DFT results

- C3H6S (P21/c), at 1.5 GPa: r²SCAN+D3(BJ) calculated min. direct gap 1.940 eV
- orthorhombic LiBi₃O₄I₂ (#38): r2SCAN electron effective mass along b 0.37 m_e, electron effective mass along [100] 0.52 m_e, effective mass of electrons along the crystallographic c axis 1.8 m_e
- orthorhombic Ga₂Sn₂Se₅ (#33): r²SCAN+rVV10 average QTAIM charge of Ga 1.06 e, average QTAIM charge of Sn 0.92 e, average QTAIM charge of Se -0.79 e
- Li2CdGeO4 (Pmn21): r2SCAN Li root mean square displacement (1D RMSD) at 298 K 0.107 Å, Cd root mean square displacement (1D RMSD) at 298 K 0.100 Å, Ge root mean square displacement (1D RMSD) at 298 K 0.076 Å, O root mean square displacement (1D RMSD) at 298 K 0.092 Å
- triclinic NaNbO₃ (sodium niobium oxide) (#2): r2SCAN cell volume per atom 15 Å³ per atom; vs measured: NaNbO3 (Pbcm): volume 11.88 Å³/atom (diffraction)
- V2MoO8 (Cmm2), -2.25% uniaxial strain along [010]: evGW0@r²SCAN calculated min. direct gap 3.066 eV
- orthorhombic YPt₅Si₂ (#71): r2SCAN average QTAIM charge of Y 1.89 e, average QTAIM charge of Pt -0.95 e, average QTAIM charge of Si 1.43 e
- cubic Rb₂NaYbBr₆ (#225): r²SCAN+rVV10 electron effective mass 35.00 m_e
- SiGe(110) [F4̄3m]/SiO₂(100) [P4₁2₁2] stack: r²SCAN+rVV10 closest atomic contact across the interface 1.67 Å
- tetragonal Li₃PuN₃ (#139): HSE06 calculated bandgap 1.3 eV
- Immm Nb3B4(001) on P42/mnm MgF2(110): r²SCAN+rVV10 with HSE06 band edges (remark: this method failed a lab check: a barrier's change between two metals on one substrate) electron Schottky barrier 2.62 eV, hole Schottky barrier 7.01 eV
- tetragonal Ta₄CoP (#97): r2SCAN magnitude of e²qQ/h at the Co site 74.0 MHz, highest NQR transition frequency for Co 15.9 MHz, Vzz at the P nucleus 2.49 ×10²¹ V/m², electric field gradient asymmetry η at the phosphorus nucleus 0.00
- orthorhombic NaBa₃Nd₃Si₆O₂₀ (#40): r2SCAN electron effective mass for density of states calculations 0.51 m_e, effective density of states for electrons at T = 300 K 9e+18 per cm³, E_CB2 − E_CB1 0.43 eV, hole effective mass mp* 14 m_e, hole density-of-states effective mass 12 m_e, effective density of states at the valence band edge at 300 K 1e+21 per cm³
- MoTeSe on WSSe: HSE06 with r²SCAN's spin-orbit shift calculated bandgap of WSSe 1.904 eV, calculated bandgap of MoTeSe 1.592 eV
- cubic MoF6 (Im-3m): r²SCAN+rVV10 average Bader volume per Mo atom 7.9 Å^3, average Bader volume per F atom 16.6 Å^3
- tetragonal PdS₂O₇ (palladium(II) disulfate) (#87), (120) slab: r²SCAN+rVV10 surface energy σ 0.1 J m⁻²